Calculated properties

With DFT-PBEsol, we obtain for TiCoCu2 (P4mm, tetragonal) a mean Fermi velocity of 2.870 10⁵ m/s, a Drude plasma energy (mean over directions) of 3.528 eV, a Drude plasma energy (in the basal plane) of 4.067 eV, a Drude plasma energy (along c) of 2.065 eV, a resistivity times mean free path, ρλ (mean over directions) of 14.94 10⁻¹⁶ Ω m² and a resistivity times mean free path, ρλ (in the basal plane) of 11.22 10⁻¹⁶ Ω m².

With DFT-r2SCAN, we obtain for KO3Br (R3m, rhombohedral) (+2.4% biaxial strain parallel to (0001)) a volume of 17.1 Å³/atom. Experiment gives unstrained KO3Br (R3m) a volume of 16.95 Å³/atom (diffraction).

With DFT (LDA), we obtain for γ-TiAl (P4/mmm, tetragonal) (at 5 GPa) a lowest optical phonon at the zone centre (negative if imaginary) of 286.2 cm⁻¹.

With r²SCAN+rVV10, we obtain for Cs2WO4 (C2) a volume of 22.8 Å³/atom.

Calculations on Cs2PbCl6 (Fm-3m, cubic) (-1.2% biaxial strain parallel to (001)) with PET-MAD-S 1.6+D3(BJ) (machine-learned potential) yield a volume of 30.9 Å³/atom. As measured, unstrained Cs2PbCl6 (Fm-3m) has a volume of 31.38 Å³/atom (diffraction).

With DFT-r2SCAN, we obtain for SrMg4 (I4/mmm, tetragonal) a volume of 29.8 Å³/atom. As measured, SrMg4 (P63/mmc) has a volume of 30.15 Å³/atom (diffraction).

Calculations on Ti3Ni4 (R-3, rhombohedral) with DFT-PBE yield a volume of 13.2 Å³/atom. In experiments on Ti3Ni4 (R-3), the volume is 13.03 Å³/atom (293 K, diffraction).

With a calculation of effective masses (r²SCAN on PBE0's structure, without spin-orbit coupling), we obtain for scheelite-type LuAsO4 a distance from the holes' edge to the other spin's of 0.00 eV.